Simulation summary

We ran rigid-ion Morse (force field) on Mg2GeO4 (space group Imma) (at 16 GPa) and found that its V/N is 9.7 Å³ per atom. In experiments on Mg2GeO4 (Fd-3m) at ambient pressure, the volume is 10.01 Å³/atom (diffraction).
We ran PET-OMat-S (machine-learned potential) on NiPt<sub>4</sub>Ti<sub>5</sub>Ge<sub>5</sub> (space group R3m) (at 3 GPa) and found that its V/N is 17.1 Å³ per atom.
We ran r²SCAN+rVV10 on C7H11MnN5O7 (space group P-1) and found that its V/N is 9.4 Å³ per atom.
We ran r²SCAN on LuWC2 (space group R-3m) and found that its V/N is 11.8 Å³ per atom.
We ran LDA on Cd2Zn2S3Se (space group Amm2) and found that its V/N is 22.1 Å³ per atom.
We ran HSE06 on Ta2PtNiCu2Al2 (space group P-4m2) and found that its V/N is 14.2 Å³ per atom.
We ran PBEsol+D3 on SnCu<sub>4</sub>SiS<sub>6</sub> (space group Cm) and found that its V/N is 18.0 Å³ per atom.
When Rb2MnBr4 (space group Fmmm) is calculated with PBEsol, the V/N is 33.1 Å³ per atom.
We ran r²SCAN on Sc2MgPt9 (space group P4/mmm) and found that its V/N is 15.5 Å³ per atom.
When In4GaP3Sb2 (space group R3m) (+0.8% biaxial strain in the (11-20) plane) is calculated with BLYP+D3, the V/N is 30.2 Å³ per atom.
When SnGe (space group P6<sub>3</sub>mc) is calculated with LDA, the V/N is 27.6 Å³ per atom.
We ran HSE06 on AlIn<sub>3</sub>P<sub>2</sub>As<sub>2</sub> (space group P3m1) and found that its V/N is 25.6 Å³ per atom.
When a random alloy of As<sub>1.5</sub>Ni<sub>0.5</sub>Se<sub>3</sub> (space group P2<sub>1</sub>/c) is calculated with r²SCAN+rVV10 (remark: The cell didn't keep the structure that is given, since its atoms moved up to 0.9 Å from their sites, so its values are those of a distorted form), the V/N is 24.3 Å³ per atom.
When Th3P4-type zirconium(IV) nitride is calculated with BLYP, the V/N is 11.8 Å³ per atom. Experiment gives it a volume of 10.94 Å³/atom (diffraction).
We ran GFN1-xTB (tight binding) on AlB3N4 (space group Cm) (remark: doubtful: it relaxed to a cell whose proportions differ from the given one's by over 8%) and found that its V/N is 9.4 Å³ per atom.
When U<sub>3</sub>NaCs<sub>3</sub>Se<sub>8</sub> (space group R-3m) is calculated with r²SCAN+rVV10, the V/N is 34.3 Å³ per atom.